Computed values

Calculations on Sn3Ge5 (space group R3m) with r²SCAN yield a lattice constant a of 4.250 Å, a lattice constant c of 42.07 Å, a density of 5.446 g/cm³ and a mean distance to the nearest neighbour of 2.555 Å.
With r²SCAN, we obtain for delta-SnAu ((0001) plane strained biaxially by +2%) a lattice constant a of 4.448 Å, a lattice constant c of 5.522 Å, a density of 11.08 g/cm³, a mean distance to the nearest neighbour of 2.838 Å, a shortest distance from Au to its first shell of neighbours of 2.761 Å and a longest distance from Au to its first shell of neighbours of 2.916 Å. Experiment gives unstrained SnAu (NiAs-type hexagonal, P63/mmc) a = 4.322, c = 5.523 Å (literature experimental structure). Experiment gives unstrained SnAu (δ, P63/mmc) a density of 11700 kg/m³, or 11.7 g/cm³.